DFT results

Within r2SCAN0+SOC, K₂CaSn₂S₄ (C2/m) (+1.2% equibiaxial strain in (100)) is found to have a calculated smallest direct gap of 2.396 eV.

Cs2Rb2HgSb2 (R-3m) (+1% biaxial strain in the (0001) plane) was studied in GLLB-SC, where its calculated smallest direct gap equals 2.579 eV.

CSi₅ (R32) was studied in PBE0, where its calculated smallest direct gap equals 2.235 eV.

Cd5ZnSe6 (P3m1) was studied in BEEF-vdW, where its calculated smallest direct gap equals 0.503 eV.

Within LAK, Sr₃MgFe₂O₉ (P-3m1) (-3% equibiaxial strain in (0001)) is found to have a calculated smallest direct gap of 1.096 eV.

GaAl₄PSb₄ (R3m) (+3% biaxial (0001) strain at constant perpendicular cell length) was studied in hybrid DFT (HSE06), where its calculated smallest direct gap equals 0.624 eV.

Cd₃Mg₃S₂Se₄ (P3m1) (uniaxial strain ∥ [11-20]: -3%) was studied in hybrid DFT (HSE06), where its calculated smallest direct gap equals 2.127 eV, its hole mass (harmonic mean over directions) equals 0.516 m_e, its energy relative to the unstrained cell equals 3.929 meV/atom and its uniaxial stress, positive in tension equals -1.537 GPa.

Sc₃InAl₂N₆ (P-3m1) (lattice fixed to that of Sc₃GaAl₂N₆) was studied in hybrid DFT (HSE06), where its calculated smallest direct gap equals 3.274 eV.

Within hybrid DFT (HSE06), YTeF (P63mc) (on the lattice of YSeF) is found to have a calculated smallest direct gap of 2.436 eV.

C6H3Cl3 (C2/c) (at 3 GPa) was studied in HSE06+D3, where its calculated smallest direct gap equals 4.337 eV and its hole mass (harmonic mean over directions) equals 1.465 m_e.

KS (Immm) was studied in hybrid DFT (HSE06), where its calculated smallest direct gap equals 2.914 eV.

Within hybrid DFT (HSE06), NaAgTe (Cmme) is found to have a calculated smallest direct gap of 2.937 eV.

Within hybrid DFT (HSE06), MgZn₂N₂ (P-3m1) (+1% equibiaxial strain in (0001)) is found to have a calculated smallest direct gap of 1.469 eV.

Within mBJ, PbO (I4/m) is found to have a calculated smallest direct gap of 2.284 eV. Experiment gives PbO (P4/nmm) a smallest direct gap of 2.84 eV (300 K, optical absorption).

Within r2SCANh, BeS (P4/nmm) (lattice fixed to that of BeSe) is found to have a calculated smallest direct gap of 4.893 eV.

PS (C2/c) (at 3 GPa) was studied in HLE16, where its calculated smallest direct gap equals 2.236 eV.